Cs2PbN2O6Cl2 [I41/amd, No. 141] / r²SCAN (remark: without LO-TO splitting) / top zone-centre optical mode 1500 1/cm
Ga3AlAsSb3 [Pmm2, No. 25] / GGA-PBEsol (remark: without LO-TO splitting) / top zone-centre optical mode 330 1/cm
MoHfN [P4/nmm, No. 129] / GGA-PBEsol (remark: without LO-TO splitting) / top zone-centre optical mode 591 1/cm
Rh5Ge3 [Cmmm, No. 65], keeping the Rh5Sn3 lattice / PET-OMat-S (machine-learned potential) (remark: without LO-TO splitting) / top zone-centre optical mode 188 1/cm
TlCsI2 [R3m, No. 160] / r²SCAN (remark: without LO-TO splitting) / top zone-centre optical mode 69 1/cm
MgGa2TiO6 [R3], on the lattice of MgAl2TiO6 / MACE-MPA-0 (machine-learned potential) (remark: without LO-TO splitting) / top zone-centre optical mode 740 1/cm
MnKHP3O10 [C2/c, No. 15] / r2SCAN+U (remark: has imaginary modes; without LO-TO splitting) / top zone-centre optical mode 1443 1/cm
Co3V2O8 [Cmc21] / r2SCAN+U (remark: without LO-TO splitting) / top zone-centre optical mode 879 1/cm
Al2SrSe2S2 [Cccm, No. 66] / r2SCAN+rVV10 (remark: without LO-TO splitting) / top zone-centre optical mode 488 1/cm
ZrHf2Se2Te4 [P3m1, No. 156] / rVV10 (remark: without LO-TO splitting) / top zone-centre optical mode 222 1/cm
ordered W0.5Mo0.5Pt2 [P4/mmm, No. 123], ε_[001] = +2.4%, uniaxial / SevenNet-l3i5 (machine-learned potential) (remark: without LO-TO splitting) / top zone-centre optical mode 208 1/cm
PtAgSbO6 [P-31c, No. 163] / r²SCAN (remark: without LO-TO splitting) / top zone-centre optical mode 633 1/cm
MgLu2O4 [Imma] / HSE (remark: without LO-TO splitting) / top zone-centre optical mode 684 1/cm
distorted 1T-niobium ditelluride / r2SCAN+rVV10 (remark: without LO-TO splitting) / top zone-centre optical mode 269 1/cm [observed: highest zone-centre phonon 254.1 cm⁻¹ (monoclinic distorted 1T, Raman spectroscopy)]
TaCo2As2 [P-3m1] / PET-OMat-S (machine-learned potential) (remark: without LO-TO splitting) / top zone-centre optical mode 299 1/cm
CrSb2S6 [C2/m, No. 12] / r2SCAN+rVV10 (remark: without LO-TO splitting) / top zone-centre optical mode 364 1/cm